Simulation summary

Sr2TiSnO6 (P21/c) was studied in HSE06, where its calculated direct band gap equals 4.76 eV. Within r2SCAN+rVV10, AcAuN (C2/m) is found to have a density of 11.06 g/cc, an E_compound − E_competing phases of 108 meV/atom and a cohesive energy of 5.02 eV per atom. Ti4Pt3NiGe4 (R3m) (+3% biaxial strain in the (0001) plane) was studied in PET-OMat-S (machine-learned potential), where its E_strain equals 25.63 meV/atom and its average in-plane normal stress (+ tensile, − compressive) equals 7.585 GPa. Within optB88-vdW, MnFeNi2 (110) (Pmmm) (thickness t = 4.2 Å) (remark: doubtful: it includes the strain energy of another functional's geometry) is found to have a specific surface energy of 2.3 J m⁻². Within r²SCAN, EuCd2As2 (P-3m1) is found to have a maximum on-site magnetic moment of 6.87 μ_B, a μ_0M of 0.65 T, an abs(P(E_F)) of 58 % and an energy of the lowest non-ferromagnetic order relative to the ferromagnetic state of 1 meV per magnetic atom. As measured, it has a saturation moment per atom of 1.42 μB (trigonal layered, in a saturating field, 2 K, SQUID magnetisation). HgZnAs (F-43m) was studied in PBEsol, where its lowest zone-centre optic mode frequency (negative when imaginary) equals 71.06 cm-1. AlNbO4 (P6422) was studied in PBE, where its calculated bandgap energy equals 4.9 eV. Y3Cu4Sn4 (121) (Immm) was studied in PET-MAD, on a structure that it relaxed and DFT didn't, where its hydrogen adatom adsorption energy E_ad predicted by an ML potential on its own relaxed structure equals -0.52 eV. Li2MgSb (Fm-3m) was studied in r²SCAN, where its density equals 3.44 g/cc, its E_compound − E_competing phases equals 215 meV/atom, its cohesive energy equals 2.27 eV per atom and its density of states at the Fermi level equals 0.27 per eV per atom. An atomically thin sheet of PbSeO3 (P21/m) (thickness of 2 layers) was studied in rev-vdW-DF2, where its cleaving energy equals 0.8 J m⁻². SrLuCuTe3 (Cmcm) was studied in r2SCAN+rVV10, where its density equals 6.87 g/cc, its E_compound − E_competing phases equals -15 meV/atom and its cohesive energy equals 4.39 eV per atom. Ba2PtH4 (I4/mmm) was studied in r²SCAN, where its density equals 6.00 g/cc, its E_compound − E_competing phases equals 66 meV/atom, its cohesive energy equals 3.36 eV per atom and its density of states at the Fermi level equals 0.39 per eV per atom. ZnTe (F-43m) was studied in mBJ, where its m_e* equals 0.17 m₀. Experimentally, ZnTe (F-43m) has an electron mass of 0.12 m_e (average weighted mass). CaMg2F6 (P-31m) was studied in r²SCAN, where its V/N equals 12 Å³/atom. Mg2SbN3 (C2/c) was studied in r²SCAN, where its calculated bandgap energy equals 1.9 eV. Within PBE, alpha-Hf is found to have a V/N of 23 Å³/atom. Experimentally, it has a volume of 22.38 Å³/atom (diffraction).